According to r²SCAN, Li5O6Re (space group C2/m) has an electron Frohlich coupling of 3.43, an electron polaron binding of 290 meV, an electron polaron mass of 3.9 m_e and a mean longitudinal polar phonon of 81 meV. At the r²SCAN level, La2ScIn (space group P4/mmm) shows a width of hyperbolic range of 0.00 eV and a mean interband ε2 from 800 to 2500 nm of 45. According to rev-vdW-DF2, Cl4K2NaRb (space group P2/m) has a hole mass (harmonic mean over directions) of 1.549 m_e. At the r²SCAN+rVV10 level, bcc Nb(110) on top of orthorhombic OsP2(101) (remark: this method failed a lab check: work of separation) shows a work of separation of 4.68 J/m². According to r²SCAN, ScMgZr2 (space group P4mm) has a mean Bader charge (Sc) of 0.95 e, a mean Bader charge (Mg) of 0.38 e and a mean Bader charge (Zr) of -0.66 e. At the r²SCAN level, AlCoS7Sm3 (space group P63) shows a quadrupole coupling size (Al) of 0.669 MHz and a highest NQR line (Al) of 0.200 MHz. At the r²SCAN level, ErFO3Se (space group P21/c) (remark: 4f levels left out) shows an energy above hull of 0.0 meV/atom and a density of 6.62 g/cm³. According to r²SCAN, GeLiPdSc (space group F-43m) has a mean phonon frequency (Li) of 357 cm-1, a mean phonon frequency (Sc) of 220 cm-1, a mean phonon frequency (Pd) of 121 cm-1 and a mean phonon frequency (Ge) of 157 cm-1. According to GFN1-xTB (tight binding), MoSe8W3 (space group P-6m2) (remark: doubtful: it relaxed to a cell whose proportions differ from the given one's by over 8%; without LO-TO splitting) has a highest zone-center phonon of 310 cm-1. According to r²SCAN+rVV10, hexagonal MgB2(0001) on top of bcc Ta(111) has a work of separation of 7.33 J/m² and a shortest distance across of 2.36 Å. At the LAK level, perovskite F3KZn (space group Pm-3m) shows an elastic constant C33 of 152 GPa, an elastic constant C44 of 35.5 GPa and an elastic constant C66 of 35.5 GPa. As measured, it has a C44 of 38.1 GPa. According to r²SCAN+rVV10 with HSE06 band edges, rhombohedral CuAlO2(01-12) with a hexagonal InGaO3(11-20) overlayer has a valence offset (film less substrate) of -2.14 eV and a conduction offset (film less substrate) of -2.34 eV. According to r²SCAN+rVV10, CsS4SiTm (space group P212121) has a mean phonon frequency (Cs) of 56 cm-1, a mean phonon frequency (Tm) of 98 cm-1, a mean phonon frequency (Si) of 405 cm-1 and a mean phonon frequency (S) of 248 cm-1. At the r²SCAN+rVV10 level, cubic NaBr(100) on top of tetragonal AgGaS2(101) shows a work of separation of 0.267 J/m², a shortest distance across of 2.84 Å and an interface dipole of -0.458 eV. According to r²SCAN+rVV10, Ba4SbOTe (space group Cmcm) has a colour CIELAB (L*) of 58, a colour CIELAB (a*) of -6, a colour CIELAB (b*) of 0.00 and a colour CIELAB (C*) of 6. According to r²SCAN, Mg2Sc (space group I4/mmm) has a nearest neighbours (Mg–Mg) of 3.15 Å and a nearest neighbours (Sc–Mg) of 3.20 Å.